Computed values

crystal & symmetry & theory & result & experiment \\
\hline
NiO₈S₂Sr & #148 & r2SCAN+U & mean phonon frequency (Sr) 103 cm-1; mean phonon frequency (Ni) 211 cm-1; mean phonon frequency (S) 691 cm-1; mean phonon frequency (O) 521 cm-1 & - \\
Ba₃O₆Se & #148 & r2SCAN meta-GGA & mean phonon frequency (Ba) 102 cm-1; mean phonon frequency (Se) 317 cm-1; mean phonon frequency (O) 390 cm-1 & - \\
Bi₈Te₉ & #166 & r2SCAN+rVV10 & mean phonon frequency 81 cm-1; Debye temperature of the mean phonon frequency 154 K; widest phonon gap 0 cm-1; zero point energy 15.0 meV/atom; isochoric specific heat at 298 K 0.148 J/(g K) & - \\
GePSb & #6 & r2SCAN+rVV10 & mean phonon frequency (Ge) 180 cm-1; mean phonon frequency (Sb) 110 cm-1; mean phonon frequency (P) 275 cm-1 & - \\
half-Heusler GePtTi & #216 & r2SCAN meta-GGA & mean phonon frequency (Ti) 257 cm-1; mean phonon frequency (Pt) 127 cm-1; mean phonon frequency (Ge) 186 cm-1 & - \\
FeV2O4 & I41/a & r2SCAN+U & mean phonon frequency (Fe) 184 cm-1; mean phonon frequency (V) 289 cm-1; mean phonon frequency (O) 447 cm-1 & - \\
B₈O & #6 & r2SCAN meta-GGA & mean phonon frequency (B) 752 cm-1; mean phonon frequency (O) 646 cm-1 & - \\
F₁₀FrY₃ & #225 & r2SCAN meta-GGA & mean phonon frequency (Fr) 72 cm-1; mean phonon frequency (Y) 197 cm-1; mean phonon frequency (F) 276 cm-1 & - \\
SrVO3 & I4/mcm & r2SCAN+U & mean phonon frequency (Sr) 131 cm-1; mean phonon frequency (V) 305 cm-1; mean phonon frequency (O) 389 cm-1 & - \\
CuO₈ScW₂ & #2 & r2SCAN meta-GGA & mean phonon frequency (Cu) 138 cm-1; mean phonon frequency (Sc) 237 cm-1; mean phonon frequency (W) 194 cm-1; mean phonon frequency (O) 465 cm-1 & - \\
NaAl(CO3)(OH)2 & Imma & r2SCAN meta-GGA & mean phonon frequency (Na) 177 cm-1; mean phonon frequency (Al) 433 cm-1; mean phonon frequency (H) 1704 cm-1; mean phonon frequency (C) 1017 cm-1; mean phonon frequency (O) 519 cm-1 & - \\
AuCa & #63 & r2SCAN meta-GGA & mean phonon frequency (Ca) 154 cm-1; mean phonon frequency (Au) 66 cm-1 & - \\
F₁₃Sb₄Tl & #82 & r2SCAN meta-GGA & mean phonon frequency (Tl) 41 cm-1; mean phonon frequency (Sb) 149 cm-1; mean phonon frequency (F) 264 cm-1 & - \\
YAG (Al₅O₁₂Y₃) & #230 & r2SCAN meta-GGA & mean phonon frequency (Y) 197 cm-1; mean phonon frequency (Al) 454 cm-1; mean phonon frequency (O) 485 cm-1 & - \\
Li₄O₅W & #2 & r2SCAN meta-GGA & mean phonon frequency (Li) 356 cm-1; mean phonon frequency (W) 187 cm-1; mean phonon frequency (O) 458 cm-1 & - \\
B₂Ba₂CaO₁₄Si₄ & #121 & r2SCAN meta-GGA & mean phonon frequency (Ba) 95 cm-1; mean phonon frequency (Ca) 231 cm-1; mean phonon frequency (Si) 602 cm-1; mean phonon frequency (B) 834 cm-1; mean phonon frequency (O) 523 cm-1 & - \\
CaCrP2O7 & P-1 & r2SCAN+U & mean phonon frequency (Ca) 208 cm-1; mean phonon frequency (Cr) 221 cm-1; mean phonon frequency (P) 644 cm-1; mean phonon frequency (O) 519 cm-1 & - \\
Cu2Ga2Te3Se & C2 & r2SCAN+rVV10 & mean phonon frequency (Cu) 128 cm-1; mean phonon frequency (Ga) 165 cm-1; mean phonon frequency (Te) 122 cm-1; mean phonon frequency (Se) 158 cm-1 & - \\
LiTaO3 & P-1 & r2SCAN meta-GGA & mean phonon frequency (Li) 331 cm-1; mean phonon frequency (Ta) 178 cm-1; mean phonon frequency (O) 470 cm-1 & - \\
MnVSbO6 & Pbcn & r2SCAN+U & mean phonon frequency (Mn) 189 cm-1; mean phonon frequency (V) 377 cm-1; mean phonon frequency (Sb) 238 cm-1; mean phonon frequency (O) 462 cm-1 & - \\
Mg₃SnTe₄ & #13 & r2SCAN+rVV10 & mean phonon frequency (Mg) 164 cm-1; mean phonon frequency (Sn) 84 cm-1; mean phonon frequency (Te) 88 cm-1 & - \\
NbO₂ & #2 & r2SCAN meta-GGA & mean phonon frequency 365 cm-1; Debye temperature of the mean phonon frequency 700 K; widest phonon gap 16 cm-1; zero point energy 67.9 meV/atom; isochoric specific heat at 298 K 0.455 J/(g K) & NbO2 (I41/a): Debye temperature = 591 K (single crystal, 295 K, from elastic constants, ultrasonic pulse transit times) \\
Ca6TiO8 & Fm-3m & r2SCAN meta-GGA & mean phonon frequency (Ca) 239 cm-1; mean phonon frequency (Ti) 300 cm-1; mean phonon frequency (O) 386 cm-1 & - \\
Ca₂MnO₆Rh & #11 & r2SCAN+U & mean phonon frequency (Ca) 221 cm-1; mean phonon frequency (Mn) 292 cm-1; mean phonon frequency (Rh) 247 cm-1; mean phonon frequency (O) 405 cm-1 & - \\
GaS₈V₄ & #216 & r2SCAN meta-GGA & mean phonon frequency (Ga) 188 cm-1; mean phonon frequency (V) 235 cm-1; mean phonon frequency (S) 272 cm-1 & - \\
Ga2Te3 & Imm2 & r2SCAN+rVV10 & mean phonon frequency (Ga) 160 cm-1; mean phonon frequency (Te) 103 cm-1 & - \\
Br₅CdCs₃ & #140 & r2SCAN+rVV10 & mean phonon frequency (Cs) 54 cm-1; mean phonon frequency (Cd) 108 cm-1; mean phonon frequency (Br) 81 cm-1 & - \\
KSe₂Sm & #166 & r2SCAN+rVV10 & mean phonon frequency (K) 124 cm-1; mean phonon frequency (Sm) 105 cm-1; mean phonon frequency (Se) 130 cm-1 & - \\
CrHLaO₅ & #14 & r2SCAN meta-GGA & mean phonon frequency (La) 124 cm-1; mean phonon frequency (Cr) 453 cm-1; mean phonon frequency (O) 411 cm-1; mean phonon frequency (H) 1625 cm-1 & - \\
BBi₃O₉Te & #173 & r2SCAN meta-GGA & mean phonon frequency (Bi) 101 cm-1; mean phonon frequency (B) 892 cm-1; mean phonon frequency (Te) 250 cm-1; mean phonon frequency (O) 429 cm-1 & - \\
Hf2TiS6 & C2/m & r2SCAN+rVV10 & mean phonon frequency (Hf) 111 cm-1; mean phonon frequency (Ti) 187 cm-1; mean phonon frequency (S) 261 cm-1 & - \\
Cu₂GeS₂Se & #44 & r2SCAN meta-GGA & mean phonon frequency 188 cm-1; Debye temperature of the mean phonon frequency 361 K; widest phonon gap 40 cm-1; zero point energy 35.0 meV/atom; isochoric specific heat at 298 K 0.401 J/(g K) & - \\